Computed values

Within r²SCAN, rhombohedral Mn3La11C18 (R-3, rhombohedral) is found to have a ΔE_hull of 0.0 meV atom⁻¹, a cohesive energy of the solid of 6.32 eV/atom and a crystal density of 5.93 g/cc. Within r2SCAN+rVV10, orthorhombic H3O4N (Pna2_1, orthorhombic) is found to have a ΔE_hull of 0.0 meV atom⁻¹, a cohesive energy of the solid of 3.64 eV/atom and a crystal density of 1.94 g/cc. Measurements on H3O4N (Pna21) find a density of 1.764 g/cm³ (solid, 194 K). Within r²SCAN, orthorhombic TiHfO4 (Cmmm, orthorhombic) is found to have a ΔE_hull of 61 meV atom⁻¹, a cohesive energy of the solid of 7.24 eV/atom, a crystal density of 7.01 g/cc and a formation energy E_f calculated with spin–orbit coupling (SOC) of -3.502 eV/atom. Experimentally, TiHfO4 (Pbcn) has a density of 7.21 g/cm³. Experimentally, TiHfO4 (orthorhombic alpha-PbO2 type, disordered, Pbcn) has a formation enthalpy of -2034 kJ/mol (powder, 298 K, oxide-melt solution calorimetry with tabulated oxide enthalpies). Within r2SCAN+rVV10, orthorhombic ZnCdK2As2 (Ibam, orthorhombic) is found to have a ΔE_hull of 23 meV atom⁻¹, a cohesive energy of the solid of 2.38 eV/atom and a crystal density of 4.44 g/cc. orthorhombic GaInSr2Te5 (Cmc2_1, orthorhombic) was studied in r2SCAN+rVV10, where its ΔE_hull equals 38 meV atom⁻¹, its cohesive energy of the solid equals 3.56 eV/atom, its crystal density equals 5.63 g/cc and its formation energy E_f calculated with spin–orbit coupling (SOC) equals -1.099 eV/atom. orthorhombic GaPrO3 (Pnma, orthorhombic) was studied in r²SCAN (remark: 4f levels left out), where its ΔE_hull equals 0.0 meV atom⁻¹ and its crystal density equals 7.34 g/cc. In experiments on it, the density is 7.399 g/cm³ (perovskite, from unit-cell volume). triclinic Cs4B9Se9 (P-1, triclinic) was studied in r2SCAN+rVV10, where its ΔE_hull equals 0.0 meV atom⁻¹, its cohesive energy of the solid equals 4.54 eV/atom and its crystal density equals 3.88 g/cc. Within r2SCAN+U, rhombohedral Sc4NiCaO8 (R3m, rhombohedral) is found to have a ΔE_hull of 83 meV atom⁻¹ and a crystal density of 3.85 g/cc. monoclinic NbCuO3 (P2_1/c, monoclinic) was studied in r²SCAN, where its ΔE_hull equals 73 meV atom⁻¹, its cohesive energy of the solid equals 5.87 eV/atom and its crystal density equals 6.14 g/cc. Within r²SCAN, KCu2H3Se2O10 (C2/m) is found to have a ΔE_hull of 0.0 meV atom⁻¹, a cohesive energy of the solid of 3.71 eV/atom and a crystal density of 3.95 g/cc. monoclinic In2ZnTe2Se2 (C2, monoclinic) was studied in r2SCAN+rVV10, where its ΔE_hull equals 17 meV atom⁻¹, its cohesive energy of the solid equals 3.07 eV/atom, its crystal density equals 5.56 g/cc and its formation energy E_f calculated with spin–orbit coupling (SOC) equals -0.585 eV/atom. Within r2SCAN+rVV10, K4Y3PuSe8 (R-3m) is found to have a ΔE_hull of 1 meV atom⁻¹, a cohesive energy of the solid of 4.63 eV/atom, a crystal density of 4.66 g/cc and a formation energy E_f calculated with spin–orbit coupling (SOC) of -1.997 eV/atom. Within r2SCAN+rVV10, monoclinic PuTlBr4 (C2/m, monoclinic) is found to have a ΔE_hull of 75 meV atom⁻¹, a cohesive energy of the solid of 3.56 eV/atom, a crystal density of 5.94 g/cc and a formation energy E_f calculated with spin–orbit coupling (SOC) of -1.513 eV/atom. Within r2SCAN+rVV10, monoclinic H2ClI (Cm, monoclinic) is found to have a ΔE_hull of 19 meV atom⁻¹, a cohesive energy of the solid of 2.16 eV/atom, a crystal density of 2.86 g/cc and a formation energy E_f calculated with spin–orbit coupling (SOC) of -0.292 eV/atom. Within r²SCAN, half-Heusler PbNiHf is found to have a ΔE_hull of 0.0 meV atom⁻¹, a cohesive energy of the solid of 5.01 eV/atom, a crystal density of 12.62 g/cc and a formation energy E_f calculated with spin–orbit coupling (SOC) of -0.403 eV/atom. Within r2SCAN+rVV10, monoclinic Ga2EuBr8 (C2/m, monoclinic) is found to have a ΔE_hull of 8 meV atom⁻¹, a cohesive energy of the solid of 3.14 eV/atom and a crystal density of 4.17 g/cc. Within r2SCAN+U, K3ZnNi2F9 (P4/mmm) is found to have a ΔE_hull of 1 meV atom⁻¹ and a crystal density of 4.00 g/cc. Within r²SCAN, tetragonal CuAg2AsS4 (I-4, tetragonal) is found to have a ΔE_hull of 13 meV atom⁻¹, a cohesive energy of the solid of 3.23 eV/atom and a crystal density of 4.77 g/cc. Within r2SCAN+rVV10, Cs5AgPoO2 (P4/mmm) is found to have a ΔE_hull of 11 meV atom⁻¹, a cohesive energy of the solid of 2.80 eV/atom, a crystal density of 4.84 g/cc and a formation energy E_f calculated with spin–orbit coupling (SOC) of -1.095 eV/atom. HgFe2S2 (I4/mmm) was studied in r2SCAN+rVV10, where its ΔE_hull equals 55 meV atom⁻¹, its cohesive energy of the solid equals 3.72 eV/atom, its crystal density equals 5.81 g/cc and its formation energy E_f calculated with spin–orbit coupling (SOC) equals -0.353 eV/atom. Within r2SCAN+rVV10, monoclinic TaFrBr6 (C2/c, monoclinic) is found to have a ΔE_hull of 0.0 meV atom⁻¹, a crystal density of 5.51 g/cc and a formation energy E_f calculated with spin–orbit coupling (SOC) of -1.355 eV/atom. Within r²SCAN, rhombohedral CrLi2O4 (R-3, rhombohedral) is found to have a ΔE_hull of 0.0 meV atom⁻¹, a cohesive energy of the solid of 4.71 eV/atom and a crystal density of 2.47 g/cc. Experiment gives it a density of 2.426 g/cm³ (phenacite structure).